Crystal	Space group	System	expt.	Theory	Remark	Result
ZnAs2	P21/c	-	-	r2SCAN meta-GGA	-	κ_ph,a (300 K, r2SCAN BTE) 9.68 W/m·K; κ_L along b at 300 K (r2SCAN, phonon BTE) 9.36 W/m·K; c-axis lattice thermal conductivity at 300 K from the Boltzmann transport equation with r2SCAN 12.29 W/m·K; r2SCAN BTE mean free path Λ_50 at 50% thermal conductivity accumulation at 300 K 195.1 nm; isotopically pure average lattice thermal conductivity at 300 K (r2SCAN, BTE) 10.53 W/m·K; r2SCAN four-phonon scattering fraction for heat-carrying modes at 300 K 6.9 %
Mg2TeS	I-42d	electrons	-	r2SCAN + spin-orbit coupling	-	thermoelectric power at 300 K and a carrier density of 1e+18 cm⁻³ -366 μV/K; thermoelectric power at 300 K and a carrier density of 1e+19 cm⁻³ -207 μV/K; thermoelectric power at 300 K and a carrier density of 1e+20 cm⁻³ -104 μV/K; thermoelectric power at 300 K and a carrier density of 1e+21 cm⁻³ -29 μV/K
monoclinic Cd2ZnTe3	Cc, #9	Zn-site vacancy, in the growth limit that most favours this defect	-	r2SCAN+rVV10 with HSE06 band edges	-	E_form (E_F at midgap) 0.80 eV
monoclinic BaZn(SeO3)2	P21/c, #14	-	-	r2SCAN meta-GGA	-	K/μ 1.77; P-wave velocity V_P 3.45 km s⁻¹; transverse elastic wave velocity v_t 1.96 km s⁻¹; mean sound speed 2.18 km s⁻¹; Debye temperature θ_D 255 K; κ_min 0.63 W/m·K
trigonal LaIn(PO4)2	P-3, #147	-	-	r2SCAN meta-GGA	-	G-modulus 42.4 GPa; Young's modulus 100 GPa; Poisson's ratio 0.18; D_calc 4.71 g/cc; bulk modulus under hydrostatic loading 40.8 GPa; universal elastic anisotropy index 1.9
orthorhombic Sr2Al3	Fdd2, #43	-	-	r2SCAN meta-GGA	-	shortest Al–Al bond length 2.72 Å; first-neighbor distance r(Sr–Al) 3.30 Å
tetragonal MgHgS2	I-42d, #122	-	-	GAM	-	formation energy per atom -0.51 eV atom⁻¹
monoclinic PbC10N2H8Br2	C2/m, #12	-	-	r2SCAN+rVV10	-	computed smallest direct gap 2.44 eV; computed band gap in the presence of spin-orbit coupling 2.26 eV
CsRb3Gd4S8	R-3m	-	-	DFT (PBEsol)	-	formation energy per atom -1.90 eV atom⁻¹
monoclinic Na3Mn2BiO6	C2, #5	-	-	r2SCAN meta-GGA	-	mean atomic volume 12.2 Å3/atom
Na3Ce3PuS8	R-3m	-	-	HSE06 hybrid DFT	-	computed smallest direct gap 1.33 eV
rutile PbO2	-	calculated at 600 K	-	r2SCAN meta-GGA	-	100 × F_cubic/F_harmonic at classical thermal displacements 23; four-phonon percentage of the total scattering rate of heat-carrying phonons 18; percentage contribution of tunneling to thermal conductivity 6
Ba3IrC3N3	P63/m	(0001) surface, 11.4 Å film	-	DFT-LDA	-	surface electron affinity χ 1.29 eV
hexagonal BiSeBr	P63mc, #186	two-dimensional structure, thickness 1 layer	-	HSE06+D3	-	cleaving energy 0.18 J m-2
amorphous Sn47Zn39In8Ge6 oxide	-	-	-	r2SCAN+rVV10	a learned potential made the glass	harmonic c_V at 100 K 0.182 J/g·K; harmonic c_V at 150 K 0.265 J/g·K; harmonic c_V at 200 K 0.329 J/g·K; harmonic c_V at 250 K 0.377 J/g·K; harmonic c_V at 300 K 0.411 J/g·K; harmonic c_V at 400 K 0.456 J/g·K
orthorhombic BaRh2Ge2	Fddd, #70	-	-	r2SCAN meta-GGA	-	imaginary dielectric function ε_2 (interband only) at 3 eV 8.8; imaginary dielectric function ε_2 (interband only) at 5 eV 6.4
tetragonal Li2Zr2Ni2GaAl	P-4m2, #115	-	-	r2SCAN meta-GGA	-	energy above the ground-state hull 0.0 meV/atom; cohesive energy of the solid 4.32 eV atom⁻¹; D_calc 6.00 g/cc
tetragonal Ba2MgAg7	P-4m2, #115	-	-	r2SCAN meta-GGA	-	volume-specific absorption cross-section σ_abs/V of a small sphere in H₂O (400–700 nm) 34 μm²/μm³; volume-specific absorption cross-section σ_abs/V of a small sphere in H₂O (700–1350 nm) 4.7 μm²/μm³
defect chalcopyrite ZnGa2Se4	I-4	-	-	r2SCAN meta-GGA	signs depend on the cell's orientation	ionic contribution to the Pockels coefficient r41 -0.20 pm/V; ionic contribution to the Pockels coefficient r63 -0.07 pm/V; ionic contribution to the Pockels coefficient r51 0.11 pm/V; ionic contribution to the Pockels coefficient r13 0.06 pm/V
chalcopyrite CuAlTe2 (110)/monoclinic SrSiO3 (100) heterojunction	-	-	-	r2SCAN+rVV10 with HSE06 band edges	-	valence band offset E_v(CuAlTe2) − E_v(SrSiO3) 3.35 eV; conduction band offset E_c(CuAlTe2) − E_c(SrSiO3) -1.00 eV
tetragonal Ca2LaIn9	P4/mmm, #123	Sr atom occupying a Ca lattice site, sublattice concentration 1/4	-	DFT (PBEsol)	-	energy of substitution 0.14 eV
tetragonal Ta2Ni3	P4/nmm, #129	(001)-plane biaxial strain: -0.5%	-	EAM (force field)	doubtful: it relaxed to a cell whose proportions differ from the given one's by over 8%	mean atomic volume 13.3 Å3/atom
rhombohedral MgHfO3	R-3, #148	-	-	TM	doubtful	electron effective mass m* 0.60 m_0
triclinic C4N5S3	P-1, #2	-	volume = 13.91 Å³/atom (293 K, diffraction)	r2SCAN+rVV10	-	mean atomic volume 13.6 Å3/atom
olivine-type BeAl2O4	-	temperature: 300	thermal conductivity = 23 W/(m K) (single crystal, undoped)	r2SCAN meta-GGA	-	c-axis lattice thermal conductivity at 300 K from the Boltzmann transport equation with r2SCAN 34.84 W/m·K
monoclinic Ti5Si2O	C2/m, #12	-	-	r2SCAN meta-GGA	-	formation energy per atom -1.23 eV atom⁻¹
orthorhombic Ca11InP9	Iba2, #45	-	-	r2SCAN meta-GGA	-	m_h* (∥ a) 0.34 m_0; c-axis hole mass m_h,c 0.54 m_0; hole effective mass along the b axis 1.6 m_0
trigonal CsRbPb2As2	P3m1, #156	-	-	r2SCAN+rVV10	-	mean atomic volume 35.9 Å3/atom
CuMnSnSe4	Imma	-	-	r2SCAN meta-GGA	-	absolute value of the spin moment μ_S at the Mn site (SOC included) 4.00 Bohr magnetons; net spin magnetic moment including spin–orbit interaction 3.95 μB per formula unit
YMg2AgAu4	R-3m	-	-	r2SCAN meta-GGA	-	D(E_F) 0.37 per eV per atom
monoclinic BiAsS3	P21/m, #11	-	-	r2SCAN+rVV10	-	net spin moment 0.00 μB per atom
orthorhombic KCaAl2F9	C2221, #20	-	-	r2SCAN meta-GGA	-	mean net atomic charge of K from Bader analysis 0.92 e; mean net atomic charge of Ca from Bader analysis 1.71 e; mean net atomic charge of Al from Bader analysis 2.64 e; mean net atomic charge of F from Bader analysis -0.88 e